Calculated properties

We ran HSE on CsLaPo2 in R-3m and found that its computed least direct gap is 2.50 eV, its computed band gap with spin-orbit coupling is 1.12 eV and its computed least direct gap with spin-orbit coupling is 1.82 eV.
When RbAgPuSe3 in Cmcm is calculated with HSE, the computed least direct gap is 1.16 eV.
When Na2AgZnF8 in P-1 is calculated with HSE, the computed least direct gap is 2.35 eV.
When brown phase BaNd$_2$CuO$_5$ is calculated with r2SCAN+U+rVV10 (remark: 4f levels left out), the computed least direct gap is 2.77 eV.
As measured, CrSBr (Pmmn) has an optical gap of 1.37 eV (20 K, exciton resonance from polarised reflectance). When orthorhombic CrSBr in No. 59 is calculated with HSE, the computed least direct gap is 1.78 eV.
We ran r²SCAN on orthorhombic CaNb$_2$O$_4$ in No. 57 and found that its computed least direct gap is 1.78 eV.
We ran HSE on cubic K$_3$SbSe$_3$ in No. 198 and found that its computed least direct gap is 3.14 eV and its computed band gap with spin-orbit coupling is 3.00 eV.
When monoclinic C$_6$H$_6$BFO$_2$ in No. 14 is calculated with HSE, the computed least direct gap is 4.87 eV and the computed band gap with spin-orbit coupling is 4.85 eV.
When Th2Se5 in Pbcn is calculated with r2SCANh, the computed least direct gap is 1.61 eV.
When monoclinic HgZr$_2$I$_4$ in No. 12 is calculated with HSE, the computed least direct gap is 0.81 eV, the computed band gap with spin-orbit coupling is 0.69 eV and the computed least direct gap with spin-orbit coupling is 0.80 eV.
As measured, YScO3 (amorphous) has a band gap of 6.0 eV (film). We ran GW (G₀W₀@r2SCAN) on hexagonal YScO$_3$ in No. 194 and found that its computed least direct gap is 5.79 eV, its quasiparticle weight at valence top is 0.77, its quasiparticle weight at conduction bottom is 0.81, its computed band gap with spin-orbit coupling is 5.78 eV and its computed least direct gap with spin-orbit coupling is 5.78 eV.
We ran HSE on orthorhombic Y$_2$O$_2$Te in No. 70 and found that its computed least direct gap is 2.54 eV, its computed band gap with spin-orbit coupling is 2.41 eV and its computed least direct gap with spin-orbit coupling is 2.41 eV.
When triclinic SbI$_2$Cl in No. 1 is calculated with HSE, the computed least direct gap is 3.09 eV.
When hexagonal Nd$_3$BeCrS$_7$ in No. 173 is calculated with HSE (remark: 4f levels left out), the computed least direct gap is 2.12 eV.
When IrSbAs (phase not stated) is measured, the band gap is 0.4 eV (ceramic, thermal gap, approximate, from data up to 800 K, resistivity vs temperature). When monoclinic IrSbAs in No. 14 is calculated with HSE, the computed least direct gap is 1.01 eV, the computed band gap with spin-orbit coupling is 0.57 eV and the computed least direct gap with spin-orbit coupling is 1.01 eV.
In experiments on Sr3Al2O6 (Pa-3), the band gap is 6.3 eV. We ran HSE on Sr3Al2O6 in R-3c and found that its computed least direct gap is 5.07 eV.
As measured, V4O7 (P-1) has a band gap of 0.15 eV. When Magnéli phase V$_4$O$_7$ is calculated with HSE, the computed least direct gap is 0.97 eV.
In the lab, In2O3 (R-3c) shows an optical gap of 3.7 eV (corundum (α)). In the lab, In2O3 (Ia-3) shows an optical gap of 3.7 eV. When corundum-type In$_2$O$_3$ is calculated with GW (G₀W₀@r2SCAN), the computed least direct gap is 3.04 eV, the quasiparticle weight at valence top is 0.76, the quasiparticle weight at conduction bottom is 0.83, the computed band gap with spin-orbit coupling is 2.99 eV and the computed least direct gap with spin-orbit coupling is 3.03 eV.
When orthorhombic SrCaH$_4$ in No. 62 is calculated with HSE, the computed least direct gap is 4.43 eV and the computed band gap with spin-orbit coupling is 4.06 eV.
When triclinic K$_2$PtPu$_3$O$_{12}$ in No. 1 is calculated with HSE, the computed least direct gap is 2.12 eV.
We ran r2SCAN+U on CaMoO3 in C2/c and found that its computed least direct gap is 1.11 eV.
When monoclinic PbHf$_7$O$_{15}$ in No. 4 is calculated with HSE, the computed least direct gap is 3.82 eV.
We ran r2SCAN+rVV10 on trigonal SrInP in No. 156 and found that its computed least direct gap is 0.89 eV.
We ran r²SCAN on hexagonal BaGePoO$_6$ in No. 188 and found that its computed least direct gap is 2.30 eV and its computed band gap with spin-orbit coupling is 2.06 eV.
When Rb2GaPu3O12 in C2/m is calculated with r2SCAN+U, the computed least direct gap is 1.35 eV and the computed band gap with spin-orbit coupling is 1.03 eV.
When Na2Au2SeS in Amm2 is calculated with HSE, the computed least direct gap is 3.05 eV, the computed band gap with spin-orbit coupling is 2.73 eV and the computed least direct gap with spin-orbit coupling is 2.96 eV.
In the lab, AgGaGeS4 (Fdd2) shows a band gap of 2.95 eV. In the lab, AgGaGeS4 (orthorhombic Fdd2) shows a band gap of 2.84 eV (300 K). We ran HSE on tetragonal AgGaGeS$_4$ in No. 82 and found that its computed least direct gap is 3.24 eV and its computed band gap with spin-orbit coupling is 3.05 eV.
We ran HSE on trigonal Cs$_3$KAu$_2$H$_6$ in No. 164 and found that its computed least direct gap is 3.13 eV, its computed band gap with spin-orbit coupling is 2.82 eV and its computed least direct gap with spin-orbit coupling is 3.12 eV.
When K2Li2PaSe4 in C2/m is calculated with HSE, the computed least direct gap is 2.24 eV.
We ran GW (G₀W₀@r2SCAN) on ZnHfN2 in P3m1 and found that its computed least direct gap is 3.70 eV, its quasiparticle weight at valence top is 0.77, its quasiparticle weight at conduction bottom is 0.81, its computed band gap with spin-orbit coupling is 3.32 eV and its computed least direct gap with spin-orbit coupling is 3.67 eV.
When RbNp(PO4)2 in P-3 is calculated with r²SCAN, the computed least direct gap is 1.32 eV.
When monoclinic Na$_2$OsO$_5$ in No. 9 is calculated with HSE, the computed least direct gap is 2.95 eV, the computed band gap with spin-orbit coupling is 2.83 eV and the computed least direct gap with spin-orbit coupling is 2.84 eV.